Computed values

At the r2SCAN level, monoclinic HgCrSe2O8 in C2/m, no. 12 shows a net spin moment of 0.00 μ_B/atom.

According to r2SCAN, tetragonal In4TaTi5 in P4/mmm, no. 123 has a net spin moment of 0.00 μ_B/atom.

At the r2SCAN+rVV10 level, tetragonal InCaP in P4/nmm, no. 129 shows a net spin moment of 0.00 μ_B/atom.

According to r2SCAN, monoclinic CuAg2CaF6 in P21/c, no. 14 has a net spin moment of 0.10 μ_B/atom.

According to r2SCAN+rVV10, monoclinic C4H12CuN10O2 in P21/c, no. 14 has a net spin moment of 0.03 μ_B/atom.

At the r2SCAN level, tetragonal ZrGe2 in I41/amd, no. 141 shows a net spin moment of 0.00 μ_B/atom.

At the r2SCAN level, trigonal OsMo2Ta3 in P-3m1, no. 164 shows a net spin moment of 0.00 μ_B/atom.

According to r2SCAN, tetragonal Fe2MnGe in I4/mmm, no. 139 has a net spin moment of 1.42 μ_B/atom. When Fe2MnGe (hexagonal DO19, P63/mmc) is measured, the saturation moment per atom is 1.212 μB (5 K, vibrating sample magnetometry).

According to r2SCAN+rVV10, rhombohedral BiSbTeSe2 in R3m, no. 160 has a net spin moment of 0.00 μ_B/atom.

At the r2SCAN level, tetragonal AuRuTa2 in P4/nmm, no. 129 (remark: the magnetic order is undecided) shows a net spin moment of 0.04 μ_B/atom.

At the r2SCAN+rVV10 level, orthorhombic Sc2YTe4 in Cmcm, no. 63 shows a net spin moment of 0.03 μ_B/atom.

At the r2SCAN level, orthorhombic Sn2FeSc8 in Immm, no. 71 shows a net spin moment of 0.42 μ_B/atom.